Simulation summary

| formula | symmetry | case | theory | remark | result | measured |
|---|---|---|---|---|---|---|
| sulvanite-type Cu3VTe4 | P-43m | holes | r²SCAN+SOC | The undoped crystal's own electrons and holes change the coefficient by 10 μV/K or more up to 10¹⁸ per cm³ at 600 K and up to 10¹⁹ at 900 K, and the second set's often at heavier doping and lower temperature too. Those values hang on the gap, and on giving electrons and holes the same relaxation time. r2SCAN usually makes a gap too narrow. HSE06 gives these bands a gap of 1.00 eV | S (300 K, doping 1e+18 cm⁻³) 458 μV/K; S (300 K, doping 1e+19 cm⁻³) 265 μV/K; S (300 K, doping 1e+20 cm⁻³) 107 μV/K; S (300 K, doping 1e+21 cm⁻³) 44 μV/K | - |
| BeP2 | C2/c | Se on P's site, site 8f at 0.17 0.06 0.92, in the growth that favours it most | r²SCAN with HSE06 band edges | - | ΔH_f (E_F = E_VBM + E_g/2) 1.54 eV | - |
| CoF₂ | P4₂/mnm, No. 136 | - | r²SCAN+U | - | enthalpy of formation -2.36 eV atom⁻¹ | formation enthalpy = -671.5 kJ/mol (298.15 K) |
| Pt₅ZnSe | P4/mmm, No. 123 | - | DFT (LDA) | - | enthalpy of formation -0.11 eV atom⁻¹ | - |
| Hf₃Fe | Cmcm, No. 63 | - | DFT (PBEsol) | - | volume per atom 18.7 Å³/atom | - |
| FeTa₃S₆ | P6₃22, No. 182 | - | DFT (r2SCAN) | - | principal EFG component V_zz at the Fe site 13.3 ×10²¹ V/m²; asymmetry parameter of the electric field gradient at Fe 0.20; principal EFG component V_zz at the S site 3.14 ×10²¹ V/m²; asymmetry parameter of the electric field gradient at S 0.49; magnitude of C_Q(S) 5.27 MHz; highest pure quadrupole resonance frequency of sulfur 2.74 MHz | - |
| InGaMgO₄ | R3m, No. 160 | biaxially strained by -0.8% in the (0001) plane | DFT (LDA) | doubtful | m_h* (harmonic average over directions) 2.696 mₑ | - |
| AcInF₆ | Fm3̄m, No. 225 | - | DFT (r2SCAN) | - | E_above_hull 110 meV atom⁻¹; cohesive energy per atom 4.98 eV atom⁻¹; calculated density 4.17 g/cm3; formation enthalpy with spin-orbit coupling -3.578 eV atom⁻¹ | - |
| B33 ZrNi | - | - | vdW-DF2 | - | volume per atom 17.9 Å³/atom | volume = 16.65 Å³/atom (diffraction) |
| half-Heusler ZrPtSn | - | carriers: holes | PBEsol, with HSE06's band energies | - | full-matrix-element hole mobility along the axis where it is largest 140 cm2/V·s; μ(m*_DOS/m_0)^(3/2) for holes 230 cm2/V·s; hole momentum relaxation time 66 fs; absolute value of the Seebeck coefficient S at p = 10¹⁸ cm⁻³ (p-type, same model) 500 μV/K; acoustic-phonon contribution to the hole resistivity, to the nearest 5% 15 %; HSE06 valence-band density-of-states mass 1.38 mₑ | - |
| Ba₉Ge₃N₂ | P3̄m1, No. 164 | - | DFT (r2SCAN) | - | imaginary part of the dielectric constant due to interband transitions at 0.5 eV 12; imaginary part of the dielectric constant due to interband transitions at 0.75 eV 12; imaginary part of the dielectric constant due to interband transitions at 1 eV 12; imaginary part of the dielectric constant due to interband transitions at 1.25 eV 11; imaginary part of the dielectric constant due to interband transitions at 1.5 eV 11; imaginary part of the dielectric constant due to interband transitions at 2 eV 14 | - |
| ScIrGa | P6̄2m, No. 189 | - | DFT (r2SCAN) | - | N_3d(E_F) of Sc in states/(eV·Sc atom) 0.67; N_5d(E_F) of Ir in states/(eV·Ir atom) 0.38; N_4s(E_F) of Ga in states/(eV·Ga atom) 0.042; N_4p(E_F) of Ga in states/(eV·Ga atom) 0.51 | - |
| KCeAuS₃ | Cmcm, No. 63 | - | r²SCAN+rVV10 | - | E_above_hull 17 meV atom⁻¹; cohesive energy per atom 4.51 eV atom⁻¹; calculated density 5.33 g/cm3; formation enthalpy with spin-orbit coupling -1.464 eV atom⁻¹ | - |
| Cs₂KNp₃O₁₂ | R3̄m, No. 166 | - | r²SCAN shifted to the HSE06 gap | - | static refractive index n(0) 2.05; ε_inf 4.22; refractive index at 589 nm 2.17; optical birefringence (λ → ∞) 0.129; refractive-index anisotropy at 589 nm 0.233; V-number 10 | - |
| Sc₄Te₃S₄ | C2/m, No. 12 | - | DFT (r2SCAN) | - | calculated electronic band gap 1.20 eV | - |
| Cu₅Au | P6̄2m, No. 189 | - | DFT (r2SCAN) | - | volume per atom 12.6 Å³/atom | - |